First-principles data

We ran HSE on orthorhombic barium metaniobate [Pbcn, #60] and found that its ΔH$_{f}$ is -2.9 eV/atom.
We ran r²SCAN on monoclinic Hg$_{2}$Ge$_{2}$P$_{3}$As [C2, #5] and found that its ΔH$_{f}$ is 0.0 eV/atom.
When monoclinic Zn$_{3}$NiY [P2$_{1}$/m, #11] is calculated with PET-OMat-S (machine-learned potential), the ΔH$_{f}$ is -0.3 eV/atom.
We ran r²SCAN on WRuIr2 [Ama2] and found that its ΔH$_{f}$ is -0.3 eV/atom.
When orthorhombic Pt$_{10}$YLa [Pmmm, #47] is calculated with r²SCAN, the ΔH$_{f}$ is -0.8 eV/atom.
We ran r²SCAN on orthorhombic Zn$_{5}$Ni$_{6}$V [Cmmm, #65] and found that its ΔH$_{f}$ is -0.2 eV/atom.
When rhombohedral Nb$_{3}$SiP$_{6}$O$_{24}$ [R3, #146] is calculated with r²SCAN, the ΔH$_{f}$ is -2.6 eV/atom.
When triclinic V$_{7}$TiO$_{16}$ [P1, #1] is calculated with BEEF-vdW (remark: doubtful: it includes the strain energy of another functional's geometry), the ΔH$_{f}$ is -2.4 eV/atom.
We ran GGA-PBEsol on tetragonal NiPrSi [P4/nmm, #129] and found that its ΔH$_{f}$ is -0.7 eV/atom.
When cubic silver tetracyanoborate [P$\bar{4}$3m, #215] is calculated with SevenNet-0 (machine-learned potential), the ΔH$_{f}$ is 0.2 eV/atom.
When cubic iron palladium [Pm$\bar{3}$m, #221] is calculated with MACE-MPA-0 (machine-learned potential) (remark: not the ground state), the ΔH$_{f}$ is 0.1 eV/atom.
When tetragonal SnNiCu$_{2}$ [P4/mmm, #123] is calculated with HSE (remark: doubtful: it includes the strain energy of another functional's geometry), the ΔH$_{f}$ is -0.1 eV/atom. In the lab, SnNiCu2 (alloy, Fm-3m) shows a formation enthalpy of -56.39 kJ/mol (298 K, tin solution drop calorimetry).
We ran r²SCAN on cubic AlMnNb$_{6}$ [Pm$\bar{3}$, #200] and found that its ΔH$_{f}$ is -0.1 eV/atom.
When Cs2O2 [Immm] is calculated with r2SCAN+rVV10, the ΔH$_{f}$ is -1.2 eV/atom. In experiments on it, the formation enthalpy is -497.87 kJ/mol (298.15 K).
We ran r2SCAN+U on triclinic Cu$_{3}$Mo$_{2}$O$_{10}$H$_{2}$ [P$\bar{1}$, #2] and found that its ΔH$_{f}$ is -1.4 eV/atom.
We ran r²SCAN on ScMnFeAl [F-43m] and found that its ΔH$_{f}$ is -0.2 eV/atom.
When triclinic HgLu$_{2}$SiO$_{6}$ [P$\bar{1}$, #2] is calculated with r2SCAN+rVV10, the ΔH$_{f}$ is -3.0 eV/atom.
When cubic CdNi$_{4}$Y [F$\bar{4}$3m, #216] is calculated with GGA-PBEsol, the ΔH$_{f}$ is -0.4 eV/atom.
We ran r2SCAN+rVV10 on rhombohedral germanium selenide [R$\bar{3}$m, #166] and found that its ΔH$_{f}$ is -0.2 eV/atom. Experiment gives GeSe (Pnma) a formation enthalpy of -50.3 kJ/mol (298.15 K).
When triclinic In$_{8}$TcP$_{7}$F$_{48}$ [P$\bar{1}$, #2] is calculated with HSEsol, the ΔH$_{f}$ is -2.5 eV/atom.
We ran r2SCAN+rVV10 on triclinic C$_{11}$H$_{9}$N$_{5}$S [P$\bar{1}$, #2] and found that its ΔH$_{f}$ is 0.1 eV/atom.
When monoclinic Mg$_{2}$Ge$_{2}$P$_{3}$As [Pm, #6] (P1 atomic arrangement with 58% mixed pairs) is calculated with SOGGA (remark: doubtful: it includes the strain energy of another functional's geometry), the ΔH$_{f}$ is -0.1 eV/atom.
When Sc4SiSb [P21/m] is calculated with r²SCAN, the ΔH$_{f}$ is -0.7 eV/atom.
When tetragonal RhNiCaP$_{2}$ [I4/mmm, #139] is calculated with r²SCAN, the ΔH$_{f}$ is -1.0 eV/atom.